## RbBaMnO4 (Pnma)
r2SCAN+U results
Vzz(Rb): 2.46 ×10²¹ V/m²
quadrupole asymmetry parameter for rubidium: 0.39
absolute value of eQV_zz/h at the rubidium nucleus: 7.93 MHz
frequency of the uppermost Rb NQR line: 4.07 MHz
Vzz(Ba): -10.6 ×10²¹ V/m²
quadrupole asymmetry parameter for barium: 0.65

## BaAg2Sn2 (I4/mmm), -1.5% equibiaxial strain in (100)
PET-OMAD-S (machine-learned potential) results
mean atomic volume: 25.5 Å^3/atom
experiment: unstrained BaAg2Sn2 (I4/mmm): volume = 26.26 Å³/atom (diffraction)

## Pd5Au (C2/m)
r²SCAN results
stiffness matrix element C44: 40.6 GPa
stiffness matrix element C55: 41.3 GPa
stiffness matrix element C66: 56.6 GPa
stiffness matrix element C15: 18.6 GPa
stiffness matrix element C25: -19.2 GPa
stiffness matrix element C35: 0.4 GPa

## In0.8125Al0.1875As0.6875P0.3125/InP on InP(001)
HSE06 + spin-orbit coupling results
CBO (second layer relative to the first layer): 0.068 eV
VBO (first layer relative to the second layer): 0.275 eV
calculated energy gap of the first layer: 1.041 eV
calculated energy gap of the second layer: 1.384 eV